Simulation summary

crystal, space group, case, functional, result, experiment
In3ScS6, "I41/amd, #141", "wavelength: 580, thickness: 500, diameter: 5, bias: 0, gap: HSE06, bands: semilocal", "HSE06, with r²SCAN's spin-orbit correction", calculated bandgap of the photodiode absorber 1.77 eV, -
NdEr3S6, P21/m, -, HSE06, optical dielectric constant 6.05; refractive index 2.46; birefringence δ 0.038; R (below Eg) 0.178; clamped-ion polarisability 34.7 Å³ per formula unit, -
Ti3Sb, "Pm-3m, #221", -, HSE06, calculated bandgap energy 0.0 eV, "Ti3Sb (Pm-3n): band gap = 0 eV (a metal, no gap)"
NbLaO4, "I41/a, #88", "neutral La vacancy, La-rich", r2SCAN, unrelaxed defect formation energy 17.08 eV; total magnetic moment change ΔM 1 μB, -
AcTlI, "P-3m1, #164", -, r²SCAN+rVV10, energy above the convex hull 0.0 meV per atom; crystal binding energy relative to isolated atoms 3.66 eV atom⁻¹; density 7.82 g cm⁻³; DFT+SOC formation energy -1.136 eV atom⁻¹, -
Ir3Ru, Pm-3m, -, rSCAN, N(E) within ~0.2 eV of EF 0.904 states/eV per atom, -
O3-CrNaO2, -, -, r²SCAN+U, avg. Bader charge (Na) 0.86 e; avg. Bader charge (Cr) 1.82 e; avg. Bader charge (O) -1.34 e, -
titanite-type AlCaSiO4F, -, Ca vacancy, r²SCAN with HSE06 band edges, unpaired electron count at charge -1 1; unpaired electron count at charge -2 0.00, -
ZnWO4, P2/c, -, r²SCAN+U, mean atomic volume 11 Å^3/atom, volume = 11.03 Å³/atom (diffraction)
VFePtPd, I-4m2, "(100) surface, 5.6 Å film", PBEsol+DMFT, largest paramagnetic-state d-shell local moment at long times 2.776 μB; largest instantaneous d-shell magnetic moment 3.070 μB, -
RhCa2Sb2, "C2/m, #12", -, r²SCAN+rVV10, ⟨ε2^inter⟩ (800–2500 nm) 19, -
Co2Ti3WP6O24, "R3, #146", -, r²SCAN+U, shortest P–O bond length 1.50 Å; shortest Ti–O bond length 1.86 Å; shortest W–O bond length 2.07 Å; shortest Co–O bond length 2.14 Å, -